cubic Nb$_{2}$WAl (Fm$\bar{3}$m, No. 225) by r2SCAN-L -> near-Fermi-level density of states (DOS, window half-width ≈ 0.2 eV) 1.115 states/eV per atom, mean Fermi velocity ⟨v$_{F}$⟩ 2.665 10⁵ m/s
cubic La$_{3}$N$_{4}$H$_{3}$ (Fm$\bar{3}$m, No. 225) by DFT-r2SCAN -> formation energy -1.01 eV atom⁻¹
tetragonal Ca$_{2}$ScAu$_{2}$ (P4/mbm, No. 127) by DFT-r2SCAN -> free-carrier plasma frequency 2.60 eV, √⟨v_F²⟩ 2.93 ×10⁵ m/s, λ × ρ$_{0}$ 23.6 ×10⁻¹⁶ Ω m², ω$_{p}$,min 2.36 eV, largest intraband plasma frequency 3.03 eV, ρ × λ (best axis) 17.9 ×10⁻¹⁶ Ω m²
NiCrO4 (Cmcm), (011) surface, ending in 4 O over Cr by r2SCAN+U -> calculated surface band gap 1.74 eV
monoclinic AuAsSe (P2$_{1}$/c, No. 14) by DFT-HSE06 -> calculated VBM–CBM gap 0.94 eV
YScPd6 (P4/mmm) by DFT-r2SCAN -> mean Bader basin volume V$_{Bader}$ of Y 13.1 Å3, mean Bader basin volume V$_{Bader}$ of Sc 10.0 Å3, mean Bader basin volume V$_{Bader}$ of Pd 18.1 Å3
orthorhombic LiSi$_{2}$N$_{3}$ (Cmc2$_{1}$, No. 36), P on the Si site (PSi), defect formation energy minimized over growth conditions by r2SCAN with HSE06 band edges (remark: further charges may be stable) -> formation energy ΔE$_{f}$ with the Fermi level at the center of the bandgap 1.12 eV
triclinic Bi$_{3}$As$_{5}$O$_{12}$ (P1, No. 1) by DFT-r2SCAN -> electronic contribution to the dielectric constant from r2SCAN 4.59
tetragonal MgPt$_{9}$Al$_{2}$ (P4/mmm, No. 123) by DFT-r2SCAN -> elastic constant C$_{11}$ 318 GPa, elastic constant C$_{12}$ 191 GPa, elastic constant C$_{13}$ 188 GPa, elastic constant C$_{33}$ 322 GPa, elastic constant C$_{44}$ 119 GPa, elastic constant C$_{66}$ 118 GPa
rhombohedral Y$_{2}$TiAl$_{3}$ (R$\bar{3}$m, No. 166) by DFT-r2SCAN -> ρ$_{calc}$ 4.05 g cm⁻³, ΔE vs. competing phases -18 meV atom⁻¹, cohesive energy 4.44 eV atom⁻¹, density of states at the Fermi level 0.30 per eV per atom
monoclinic ordered RuAs$_{0.5}$P$_{1.5}$ (Pm, No. 6) by DFT-r2SCAN -> P 3p electron count per atom (filled states) 3.3, VBM-referenced center of mass of the occupied P 3p partial DOS -3.81 eV
triclinic InPuO$_{4}$(OH)$_{2}$ (P$\bar{1}$, No. 2) by r2SCAN+U -> energy above hull (E$_{hull}$) 143 meV atom⁻¹, ρ$_{calc}$ 6.57 g cm⁻³
triclinic ordered Ga$_{1.5}$Al$_{0.5}$O$_{3}$ (P$\bar{1}$, No. 2), Ga interstitial (Ga$_{\mathrm{i}}$), defect formation energy minimized over growth conditions by r2SCAN with HSE06 band edges -> E$_{f}$(q = +3, E$_{F}$ = E$_{VBM}$) -4.97 eV, E$_{f}$(q = +1, E$_{F}$ = E$_{VBM}$) 2.19 eV, E$_{f}$(q = 0, E$_{F}$ = E$_{VBM}$) 6.78 eV
orthorhombic VMnP (Pnma, No. 62) by DFT-r2SCAN -> modulus of elasticity in shear 115 GPa, E-modulus 284 GPa, lateral contraction ratio ν 0.24, ρ$_{calc}$ 6.34 g cm⁻³, hydrostatic bulk modulus 178 GPa, universal elastic anisotropy (A$_{U}$) 0.39
rhombohedral KClF$_{6}$ (R$\bar{3}$, No. 148), [11$\bar{2}$0] axis strained by +2.25%, remaining dimensions unchanged by r2SCAN+D3(BJ) -> ε(0) 11.1
B2 SrTe by r2SCAN+rVV10 -> K$_{0}$ 40 GPa [measured: SrTe (Fm-3m): bulk modulus 40 GPa]
Ba1 Hf1 O9 Si3 (P-6c2) by DFT-r2SCAN (remark: signs depend on the cell's orientation) -> r$_{22}$^el -0.22 pm/V
monoclinic Hg$_{3}$VO$_{2}$F$_{6}$ (C2/m, No. 12) by r2SCAN+U+rVV10 -> electron effective mass in a direction tilted 3 degrees from the a axis 0.38 m_e, conduction-band effective mass along b 0.44 m_e, electron effective mass at 3° from c* 0.99 m_e
tetragonal UO$_{3}$ (P4/mbm, No. 127) by DFT-HSE06 -> calculated smallest valence-to-conduction band separation at the same k-point 3.94 eV, ρ$_{calc}$ 6.53 g cm⁻³ [measured: UO3 (P21): band gap 2.17 eV (experimental value quoted from Idriss); UO3 (orthorhombic): density 7.29 g/cm³ (printed as relative density)]
monoclinic ordered Cs$_{0.5}$K$_{0.5}$NO$_{3}$ (C2/c, No. 15) by DFT-HSE06 -> calculated VBM–CBM gap 5.21 eV
trigonal Mg$_{2}$Ga$_{2}$SeS$_{4}$ (P$\bar{3}$m1, No. 164), H interstitial defect (H$_{\mathrm{i}}$) by DFT-HSE06 -> (-1/+1) CTL above the VBM 1.01 eV, (-1/+1) CTL below the CBM 0.33 eV
Ag(001) in contact with rutile-structured GeO$_{2}$(110) by r2SCAN+rVV10 -> equilibrium interfacial distance d$_{0}$ 2.01 Å
triclinic C$_{14}$H$_{14}$Sn (P$\bar{1}$, No. 2) by r2SCAN+rVV10 -> average electron effective mass 6.60 m_e
ZrIrAl (Amm2) by DFT-r2SCAN -> reflectance at 450 nm 48 %, reflectance at 550 nm 55 %, reflectance at 633 nm 57 %, reflectance at 650 nm 57 %